Simulation summary

Task: estimate the hybrid DFT (HSE06) result for Na$_2$HPO$_3$·5H$_2$O in Pmn2$_1$.
Answer: optical permittivity ε$_{opt}$ 2.09, RI 1.45, birefringence Δn 0.018, normal-incidence reflectance below the band gap 0.033 and electronic polarizability 12.9 Å³ per formula unit
In experiments on it, the refractive index is 1.443 (at 589 nm, 298 K).

Q: What does hybrid DFT (HSE06) give for AuInO$_2$ in R$\bar{3}$m?
A: The optical permittivity ε$_{opt}$ is 5.35, the RI is 2.31, the birefringence Δn is 0.192, the normal-incidence reflectance below the band gap is 0.157 and the electronic polarizability is 8.33 Å³ per formula unit.

Q: What does PBE+D3 give for 2H-SnS2 in P-3m1?
A: The optical permittivity ε$_{opt}$ is 8.12.
As measured, SnS2 (P-3m1) has an electronic permittivity of 5.7 (along c).

Task: estimate the hybrid DFT (HSE06) result for CsTbS2 in R-3m.
Answer: optical permittivity ε$_{opt}$ 4.52, RI 2.13, birefringence Δn 0.118, normal-incidence reflectance below the band gap 0.130 and electronic polarizability 14.9 Å³ per formula unit

Task: estimate the hybrid DFT (HSE06) result for LaTaO$_4$ in Pbca.
Answer: optical permittivity ε$_{opt}$ 4.35, RI 2.09, birefringence Δn 0.063, normal-incidence reflectance below the band gap 0.124 and electronic polarizability 10.5 Å³ per formula unit
Experiment gives LaTaO4 (monoclinic P21/c) an electronic permittivity of 4.63 (ceramic, 300 K, infrared reflectivity fit).

Task: estimate the DFT (r2SCAN) result for SrBiO$_3$ in R3.
Answer: optical permittivity ε$_{opt}$ 4.58, ε$_{ionic}$ 17.5, RI 2.14, birefringence Δn 0.271, normal-incidence reflectance below the band gap 0.132 and electronic polarizability 10.7 Å³ per formula unit

Q: What does DFT (r2SCAN) give for Cs$_2$NaTlF$_6$ in Fm$\bar{3}$m?
A: The optical permittivity ε$_{opt}$ is 2.37, the ε$_{ionic}$ is 4.86, the RI is 1.54, the birefringence Δn is 0.000, the normal-incidence reflectance below the band gap is 0.045 and the electronic polarizability is 13.6 Å³ per formula unit.

Q: What does r2SCAN+U and HSE06 give for CaLaMnSnO$_6$ in P1?
A: The optical permittivity ε$_{opt}$ is 4.40, the ε$_{ionic}$ is 15.4, the RI is 2.10, the birefringence Δn is 0.086, the normal-incidence reflectance below the band gap is 0.125 and the electronic polarizability is 15.8 Å³ per formula unit.

Task: estimate the hybrid DFT (HSE06) result for CaP$_2$ in P2$_1$/c.
Answer: optical permittivity ε$_{opt}$ 8.37, RI 2.89, birefringence Δn 0.408, normal-incidence reflectance below the band gap 0.236 and electronic polarizability 11.2 Å³ per formula unit

Task: estimate the DFT (r2SCAN) result for ZnS in P3m1.
Answer: optical permittivity ε$_{opt}$ 5.42, ε$_{ionic}$ 3.08, RI 2.33, birefringence Δn 0.005, normal-incidence reflectance below the band gap 0.159 and electronic polarizability 5.57 Å³ per formula unit
When ZnS (ZnS type) is measured, the electronic permittivity is 5.07. When ZnS (sphalerite, F-43m) is measured, the refractive index is 2.37 (at 589 nm, mineral). When ZnS (wurtzite, P63mc) is measured, the size of the birefringence is 0.004 (single crystal, at 1400 nm).

Task: estimate the r2SCAN and HSE06 result for Ca2Cu3O5 in Cmmm.
Answer: optical permittivity ε$_{opt}$ 4.81, ε$_{ionic}$ 7.28, RI 2.19, birefringence Δn 0.519, normal-incidence reflectance below the band gap 0.140 and electronic polarizability 15.7 Å³ per formula unit

Task: estimate the r2SCAN and r2SCAN+rVV10 result for Rb$_2$Ba$_3$Cu$_2$Sb$_2$S$_{10}$ in C2/m.
Answer: optical permittivity ε$_{opt}$ 5.60, ε$_{ionic}$ 6.45, RI 2.37, birefringence Δn 0.318, normal-incidence reflectance below the band gap 0.165 and electronic polarizability 70.1 Å³ per formula unit

Q: What does DFT (r2SCAN) give for sulvanite-type Cu$_3$TaS$_4$ in P$\bar{4}$3m?
A: The optical permittivity ε$_{opt}$ is 5.81, the ε$_{ionic}$ is 0.29, the RI is 2.41, the birefringence Δn is 0.000, the normal-incidence reflectance below the band gap is 0.171 and the electronic polarizability is 24.4 Å³ per formula unit.
Experimentally, Cu3TaS4 (P-43m) has a refractive index of 2.19 (film, at 852 nm, optical interference fringes).

Task: estimate the DFT (r2SCAN) result for Rh$_2$(SO$_4$)$_3$ in R$\bar{3}$.
Answer: optical permittivity ε$_{opt}$ 4.29, ε$_{ionic}$ 2.66, RI 2.07, birefringence Δn 0.015, normal-incidence reflectance below the band gap 0.122 and electronic polarizability 26.4 Å³ per formula unit

Task: estimate the DFT (r2SCAN) result for CaGa2O4 in P21/c.
Answer: optical permittivity ε$_{opt}$ 3.25, ε$_{ionic}$ 7.30, RI 1.80, birefringence Δn 0.054, normal-incidence reflectance below the band gap 0.082 and electronic polarizability 9.47 Å³ per formula unit
When CaGa2O4 (phase not stated) is measured, the refractive index is 1.778 (at 589 nm, greatest principal value).

Task: estimate the r2SCAN+U and HSE06 result for SrV$_2$O$_5$ in Pmmn.
Answer: optical permittivity ε$_{opt}$ 3.76, ε$_{ionic}$ 4.90, RI 1.94, birefringence Δn 0.090, normal-incidence reflectance below the band gap 0.102 and electronic polarizability 12.2 Å³ per formula unit

Q: What does r2SCAN and r2SCAN+rVV10 give for Mo$_3$Te$_2$Se$_4$ in P$\bar{6}$m2?
A: The optical permittivity ε$_{opt}$ is 13.5, the ε$_{ionic}$ is 0.59, the RI is 3.68, the birefringence Δn is 1.609, the normal-incidence reflectance below the band gap is 0.328 and the electronic polarizability is 39.7 Å³ per formula unit.

Task: estimate the DFT (r2SCAN) result for YNiSb in F$\bar{4}$3m.
Answer: optical permittivity ε$_{opt}$ 16.7, ε$_{ionic}$ 2.99, RI 4.08, birefringence Δn 0.000, normal-incidence reflectance below the band gap 0.368 and electronic polarizability 12.7 Å³ per formula unit

Task: estimate the hybrid DFT (HSE06) result for Ba$_2$GeTe$_2$F$_2$ in P$\bar{4}$m2.
Answer: optical permittivity ε$_{opt}$ 6.26, RI 2.50, birefringence Δn 0.436, normal-incidence reflectance below the band gap 0.184 and electronic polarizability 30.7 Å³ per formula unit

Q: What does DFT (r2SCAN) give for Sr$_3$Ga$_3$Ge$_2$SbO$_{14}$ in P321?
A: The optical permittivity ε$_{opt}$ is 3.25, the ε$_{ionic}$ is 9.80, the RI is 1.80, the birefringence Δn is 0.026, the normal-incidence reflectance below the band gap is 0.082 and the electronic polarizability is 31.9 Å³ per formula unit.

Q: What does r2SCAN+U and HSE06 give for MgMnSiO$_5$ in P$\bar{1}$?
A: The optical permittivity ε$_{opt}$ is 4.48, the ε$_{ionic}$ is 14.9, the RI is 2.12, the birefringence Δn is 0.246, the normal-incidence reflectance below the band gap is 0.128 and the electronic polarizability is 10.1 Å³ per formula unit.

Q: What does hybrid DFT (HSE06) give for La$_2$Be$_2$O$_5$ in C2/c?
A: The optical permittivity ε$_{opt}$ is 4.01, the RI is 2.00, the birefringence Δn is 0.073, the normal-incidence reflectance below the band gap is 0.111 and the electronic polarizability is 12.3 Å³ per formula unit.

Q: What does hybrid DFT (HSE06) give for Sr2Cu(OH)6 in P21/c?
A: The optical permittivity ε$_{opt}$ is 2.93, the RI is 1.71, the birefringence Δn is 0.034, the normal-incidence reflectance below the band gap is 0.069 and the electronic polarizability is 13.3 Å³ per formula unit.

Q: What does r2SCAN and r2SCAN+rVV10 give for CuGa$_2$AsTe$_2$ in I$\bar{4}$m2?
A: The optical permittivity ε$_{opt}$ is 12.4, the ε$_{ionic}$ is 1.79, the RI is 3.52, the birefringence Δn is 0.105, the normal-incidence reflectance below the band gap is 0.310 and the electronic polarizability is 28.8 Å³ per formula unit.

Task: estimate the hybrid DFT (HSE06) result for NiRe$_2$O$_8$ in C2/m.
Answer: optical permittivity ε$_{opt}$ 3.27, RI 1.81, birefringence Δn 0.077, normal-incidence reflectance below the band gap 0.083 and electronic polarizability 16.1 Å³ per formula unit

Task: estimate the hybrid DFT (HSE06) result for Cs$_2$NaVO$_4$ in P2$_1$/m.
Answer: optical permittivity ε$_{opt}$ 2.86, RI 1.69, birefringence Δn 0.023, normal-incidence reflectance below the band gap 0.066 and electronic polarizability 14.1 Å³ per formula unit

Q: What does r2SCAN and r2SCAN+rVV10 give for BaSrAgBi in F$\bar{4}$3m?
A: The optical permittivity ε$_{opt}$ is 29.9, the ε$_{ionic}$ is 13.3, the RI is 5.47, the birefringence Δn is 0.000, the normal-incidence reflectance below the band gap is 0.477 and the electronic polarizability is 29.5 Å³ per formula unit.

Task: estimate the hybrid DFT (HSE06) result for Cs2SiF6 in Fm-3m.
Answer: optical permittivity ε$_{opt}$ 1.94, RI 1.39, birefringence Δn 0.000, normal-incidence reflectance below the band gap 0.027 and electronic polarizability 9.99 Å³ per formula unit
In the lab, it shows a refractive index of 1.38 (at 589.3 nm).

Task: estimate the hybrid DFT (HSE06) result for SrAl$_4$O$_7$ in C2/c.
Answer: optical permittivity ε$_{opt}$ 2.59, RI 1.61, birefringence Δn 0.033, normal-incidence reflectance below the band gap 0.054 and electronic polarizability 13.0 Å³ per formula unit
In the lab, it shows a refractive index of 1.623 (at 589 nm, middle principal value).

Task: estimate the r2SCAN+U and HSE06 result for Cs2NaMnF6 in C2/m.
Answer: optical permittivity ε$_{opt}$ 2.26, ε$_{ionic}$ 4.22, RI 1.50, birefringence Δn 0.023, normal-incidence reflectance below the band gap 0.040 and electronic polarizability 12.1 Å³ per formula unit

Q: What does DFT (r2SCAN) give for Ra4Ba2Hf5TiO18 in Amm2?
A: The optical permittivity ε$_{opt}$ is 4.46, the wavenumber of the softest optical phonon is 40 cm^-1 and the highest zone-centre vibrational frequency including the LO shift is 731 cm^-1.

Task: estimate the r2SCAN and r2SCAN+rVV10 result for InPSe2S2 in C2.
Answer: optical permittivity ε$_{opt}$ 5.95, ε$_{ionic}$ 3.35, RI 2.44, birefringence Δn 0.073, normal-incidence reflectance below the band gap 0.175 and electronic polarizability 23.1 Å³ per formula unit